BO3SbSr3 [P6_3/mmc, no. 194] by r2SCAN => vibrational entropy at 50 K 23.2 J/(mol K), vibrational entropy at 100 K 76.0 J/(mol K), vibrational entropy at 200 K 160.0 J/(mol K), vibrational entropy at 298 K 220.0 J/(mol K), vibrational entropy at 600 K 339.2 J/(mol K), vibrational entropy at 1000 K 435.2 J/(mol K)
As2HfNi2Y [P6_3/mmc, no. 194] by r2SCAN => energy above the ground-state hull 0.0 meV atom⁻¹, E_coh 5.35 eV atom⁻¹, DOS at the Fermi level 0.39 per eV per atom, bare linear specific-heat coefficient γb 5.46 mJ/(mol K²), ρ 8.78 g/cm3, formation energy per atom including spin-orbit coupling -1.093 eV atom⁻¹
monazite-type anhydrous calcium sulfate (CaSO4) [P2_1/c, no. 14] by r2SCAN+rVV10, harmonic, at constant volume => harmonic heat capacity CV at 298 K (r2SCAN) 98.4 J/(mol K); vs experimental value: CaSO4 (anhydrous, Cmcm): heat capacity 99.6 J/(mol K) (298 K)
La3Rh7Sn2 [R-3m, no. 166] by r2SCAN => energy above the ground-state hull 85 meV atom⁻¹, E_coh 5.36 eV atom⁻¹, DOS at the Fermi level 0.99 per eV per atom, bare linear specific-heat coefficient γb 28.0 mJ/(mol K²), ρ 9.81 g/cm3, formation energy per atom including spin-orbit coupling -0.661 eV atom⁻¹
vanadium(IV) sulfide (VS2) [R3m, no. 160] by PBEsol+DMFT => γel 11.307 mJ/(mol K²)
MnTa2V3 [P6_3/mmc, no. 194] by r2SCAN => energy above the ground-state hull 21 meV atom⁻¹, E_coh 5.70 eV atom⁻¹, DOS at the Fermi level 0.41 per eV per atom, bare linear specific-heat coefficient γb 5.76 mJ/(mol K²), ρ 10.92 g/cm3, formation energy per atom including spin-orbit coupling -0.173 eV atom⁻¹
Cu4GaNi15 [P4/mmm, no. 123] by r2SCAN => energy above the ground-state hull 47 meV atom⁻¹, E_coh 4.42 eV atom⁻¹, DOS at the Fermi level 0.76 per eV per atom, bare linear specific-heat coefficient γb 35.8 mJ/(mol K²), ρ 9.28 g/cm3
Ca2Ga9Ru5 [I4/mmm, no. 139] by r2SCAN => energy above the ground-state hull 0.0 meV atom⁻¹, E_coh 4.30 eV atom⁻¹, DOS at the Fermi level 0.25 per eV per atom, bare linear specific-heat coefficient γb 9.6 mJ/(mol K²), ρ 7.99 g/cm3
YbPt3Ga2 [P6/mmm] by r2SCAN => energy above the ground-state hull 3 meV atom⁻¹, E_coh 5.08 eV atom⁻¹, DOS at the Fermi level 0.46 per eV per atom, bare linear specific-heat coefficient γb 6.42 mJ/(mol K²), ρ 14.08 g/cm3, formation energy per atom including spin-orbit coupling -0.926 eV atom⁻¹
Po3Tl8 [C2/m, no. 12] by r2SCAN+rVV10 => energy above the ground-state hull 31 meV atom⁻¹, E_coh 2.55 eV atom⁻¹, DOS at the Fermi level 0.24 per eV per atom, bare linear specific-heat coefficient γb 6.4 mJ/(mol K²), ρ 10.56 g/cm3, formation energy per atom including spin-orbit coupling -0.127 eV atom⁻¹
MgPd12Zr3 [P4/mmm, no. 123] by r2SCAN => energy above the ground-state hull 0.0 meV atom⁻¹, E_coh 5.03 eV atom⁻¹, DOS at the Fermi level 0.27 per eV per atom, bare linear specific-heat coefficient γb 10.1 mJ/(mol K²), ρ 10.33 g/cm3
Ga4InPd3Sr2 [P-4m2, no. 115] by r2SCAN => energy above the ground-state hull 49 meV atom⁻¹, E_coh 3.63 eV atom⁻¹, DOS at the Fermi level 0.55 per eV per atom, bare linear specific-heat coefficient γb 13.1 mJ/(mol K²), ρ 7.07 g/cm3
Nb2Se5 [C2/c, no. 15] by PBEsol+DMFT => γel 3.927 mJ/(mol K²)
AuNbTa2 [Cmmm, no. 65] by r2SCAN => energy above the ground-state hull 70 meV atom⁻¹, E_coh 6.50 eV atom⁻¹, DOS at the Fermi level 0.70 per eV per atom, bare linear specific-heat coefficient γb 6.56 mJ/(mol K²), ρ 15.28 g/cm3, formation energy per atom including spin-orbit coupling -0.069 eV atom⁻¹
Ba2CuO4Sc [P4/mmm, no. 123] by r2SCAN, harmonic, at constant volume => harmonic heat capacity CV at 298 K (r2SCAN) 168.8 J/(mol K)
Cr8N [Fm-3m, no. 225] by PBEsol+DMFT => γel 56.988 mJ/(mol K²)
A15 IrTi3 by r2SCAN => energy above the ground-state hull 0.0 meV atom⁻¹, E_coh 5.91 eV atom⁻¹, DOS at the Fermi level 0.94 per eV per atom, bare linear specific-heat coefficient γb 8.88 mJ/(mol K²), ρ 8.90 g/cm3, formation energy per atom including spin-orbit coupling -0.622 eV atom⁻¹; vs experimental value: Sommerfeld coefficient 22.48 mJ/(mol K²) (from the heat capacity, on a polycrystal)
La2NiZn [Amm2, no. 38] by PBEsol+DMFT => γel 9.640 mJ/(mol K²)
BeTe2Zn [Pmn2_1, no. 31] by r2SCAN+rVV10 => vibrational entropy at 50 K 18.8 J/(mol K), vibrational entropy at 100 K 50.4 J/(mol K), vibrational entropy at 200 K 99.2 J/(mol K), vibrational entropy at 298 K 133.6 J/(mol K), vibrational entropy at 600 K 199.2 J/(mol K), vibrational entropy at 1000 K 249.2 J/(mol K)
Bi2In6Pd [P-62m, no. 189] by r2SCAN+rVV10 => energy above the ground-state hull 72 meV atom⁻¹, E_coh 2.94 eV atom⁻¹, DOS at the Fermi level 0.39 per eV per atom, bare linear specific-heat coefficient γb 8.37 mJ/(mol K²), ρ 8.58 g/cm3, formation energy per atom including spin-orbit coupling -0.108 eV atom⁻¹
Ba2RuZnO6 [Fm-3m], -1% uniaxial strain along [111] by PBEsol+DMFT (remark: not the ground state) => γel 49.82 mJ/(mol K²)
divanadium trioxide (V2O3) [P-1, no. 2] by r2SCAN+U => heat capacity at constant volume (50 K) 6.5 J/(mol K), heat capacity at constant volume (100 K) 28.5 J/(mol K), heat capacity at constant volume (200 K) 70.5 J/(mol K), heat capacity at constant volume (298 K) 93.0 J/(mol K), heat capacity at constant volume (600 K) 115.0 J/(mol K), heat capacity at constant volume (1000 K) 121.0 J/(mol K); vs experimental value: V2O3 (R-3c): heat capacity 24.83 cal/(mol K) (298 K)
Au3Ba2Ga4Pd [P-4m2, no. 115] by r2SCAN => energy above the ground-state hull 21 meV atom⁻¹, E_coh 3.63 eV atom⁻¹, DOS at the Fermi level 0.54 per eV per atom, bare linear specific-heat coefficient γb 12.7 mJ/(mol K²), ρ 9.27 g/cm3, formation energy per atom including spin-orbit coupling -0.666 eV atom⁻¹
rock-salt TiC [Fm-3m] by r2SCAN => vibrational entropy at 50 K 0.2 J/(mol K), vibrational entropy at 100 K 2.6 J/(mol K), vibrational entropy at 200 K 13.0 J/(mol K), vibrational entropy at 298 K 24.6 J/(mol K), vibrational entropy at 600 K 52.6 J/(mol K), vibrational entropy at 1000 K 76.6 J/(mol K); vs experimental value: standard entropy 24.23 J/(mol K) (298 K)